r²SCAN run on rhombohedral CaPuO4 [R-3m] finished: E_form = -2.98 eV atom⁻¹
r²SCAN run on triclinic SnSi2P3 [P1] (remark: doubtful: it includes the strain energy of another functional's geometry) finished: E_form = -0.08 eV atom⁻¹
r²SCAN run on Os2Al3 [I4/mmm] finished: E_form = -0.56 eV atom⁻¹
r²SCAN run on rhombohedral CaHfAs2 [R-3m] finished: E_form = -1.36 eV atom⁻¹
PBE run on FeBr2 [P-3m1] finished: E_form = -0.43 eV atom⁻¹ [measured: formation enthalpy -57.15 kcal/mol (298 K)]
r²SCAN run on rhombohedral HfNbFe3Rh [R3m] finished: E_form = -0.24 eV atom⁻¹
rev-vdW-DF2 run on rhombohedral TiSiC2 [R3m] finished: E_form = -0.17 eV atom⁻¹
r²SCAN run on ScCu2 [P6/mmm] finished: E_form = -0.19 eV atom⁻¹
r²SCAN run on tetragonal Zn2SnS4 [I-4] finished: E_form = -0.73 eV atom⁻¹
r²SCAN run on monoclinic Ba2Pd3Ga2 [C2/m] finished: E_form = -0.62 eV atom⁻¹
r²SCAN run on triclinic LiCuAl2Ge4N8 [P1] finished: E_form = -0.60 eV atom⁻¹
r²SCAN+rVV10 run on hexagonal Ti5Ge3 [P63/mcm] finished: E_form = -0.77 eV atom⁻¹ [measured: formation enthalpy -558 kJ/mol (by the third law with an estimated entropy, at 298 K, by Knudsen effusion mass spectrometry)]
PBEsol run on rhombohedral RbBaSrO6Cl [R3m] finished: E_form = -1.20 eV atom⁻¹
r²SCAN+D3(BJ) run on BaCaNH [P63mc] finished: E_form = -0.65 eV atom⁻¹
r²SCAN+rVV10 run on monoclinic Ba3Nb2S9 [P21/c] finished: E_form = -1.68 eV atom⁻¹
HSE06+D3 run on tetragonal MgCd4S5 [I-4] finished: E_form = -0.91 eV atom⁻¹
PET-OMAD-S (machine-learned potential) run on tetragonal HgSnZn2Te4 [I-4] finished: E_form = -0.19 eV atom⁻¹
r²SCAN run on UPuFeIr [F-43m] finished: E_form = -0.35 eV atom⁻¹
PET-MAD-S 1.6 (machine-learned potential) run on K2NiF4-type Rb2MgF4 finished: E_form = -3.39 eV atom⁻¹
MACE-MPA-0 (machine-learned potential) run on NaCuHgSnS4 [I-4] finished: E_form = -0.47 eV atom⁻¹
r²SCAN run on ThSi2-type YSi2 finished: E_form = -0.58 eV atom⁻¹
LDA run on Mg2CdZnO4 [Cm] finished: E_form = -2.21 eV atom⁻¹
r²SCAN+rVV10 run on tetragonal In2GeTe4 [I-4] finished: E_form = -0.22 eV atom⁻¹
r²SCAN run on tetragonal TiCo2Pt [P4/mmm] (remark: doubtful) finished: E_form = -0.52 eV atom⁻¹
r²SCAN+rVV10 run on monoclinic PbAuF5 [C2/c] finished: E_form = -1.79 eV atom⁻¹
r²SCAN run on Sr0.238Ba0.762TiO3 [Pm-3m], random alloy (remark: The cell didn't keep the structure that is given, since the atoms of one kind of site moved 0.12 Å together, so its values are those of a distorted form) finished: E_form = -3.42 eV atom⁻¹
r²SCAN run on orthorhombic MoWIr2Co4 [Amm2], periodic 1/1 multilayer finished: E_form = -0.07 eV atom⁻¹
PBEsol+D3(BJ) run on In5P2As2Sb [C2] finished: E_form = -0.11 eV atom⁻¹
r²SCAN+U run on cubic K3CrF6 [Fm-3m] finished: E_form = -3.10 eV atom⁻¹ [measured: K3CrF6 (phase not stated): formation enthalpy -2977 kJ/mol, or -3.085 eV/atom]
rev-vdW-DF2 run on orthorhombic Cs2HgSn3S8 [P212121] finished: E_form = -0.65 eV atom⁻¹
r²SCAN run on cubic K4BaU3O12 [Im-3m] finished: E_form = -3.00 eV atom⁻¹
r²SCAN run on NiIr2Pt [Pmm2] finished: E_form = 0.01 eV atom⁻¹